Fe1 Li1 O10 Se4 (Pnc2) by r²SCAN+U => shear modulus 34.3 GPa, E-modulus 85.8 GPa, Poisson's ratio ν 0.25, density 4.24 g/cm³, bulk modulus −V(∂P/∂V) 55.8 GPa, universal anisotropy index A^U 0.52
Au1 Ir1 Pd1 Zn3 Zr3 (P-6) by r2SCAN => n(Au 5d) per atom summed over filled states 9.6, Au 5d-band center vs. EF (occupied states) -5.29 eV, n(Zn 3d) per atom summed over filled states 9.9, Zn 3d-band center vs. EF (occupied states) -7.32 eV
Ca4 P1 Sn1 (P4/mmm) by r2SCAN => E_f -0.88 eV/atom
Co4 Ga3 V1 (I4/mmm) by r2SCAN => d ln M/d ln V 1.91, bulk modulus −V(∂P/∂V) 186 GPa
amorphous SiO2-Y2O3-Al2O3 (molar ratio 75.8:16.1:8.1) by a learned potential => density 3.062 g/cm³, atomic density 71.225 atoms/nm³, average coordination number of the cations 4.647
NaBi3O4I2 (Amm2) by HSE06 => calculated bandgap energy 2.67 eV
B1 Ga3 Nb2 Zr3 (P63/mcm) by r2SCAN => E_f -0.63 eV/atom
Ag2 Au3 Pt2 (C2/m) by r2SCAN => real part of the relative permittivity at 633 nm -8.0, imaginary part of the dielectric constant at a wavelength of 633 nm 19
WAl3 (Pmm2), Mo substituting for W, 1 in 8 by PBEsol+DMFT => maximum dynamically screened moment of a d shell in the paramagnetic state 0.084 μB, largest instantaneous d-electron local moment 1.704 μB
Bi1 Cl2 Cu1 F2 (C2/c), (011)-oriented surface by r2SCAN => specific surface energy 0.06 J m⁻²
Ag3 La1 Pd2 (P6/mmm) by HSE03+SOC => calculated bandgap energy 0.00 eV
GaS (P-3m1) by r2SCAN => volume per atom 22.7 Å3/atom; vs observed: GaS (P63/mmc): volume = 21.57 Å³/atom (diffraction)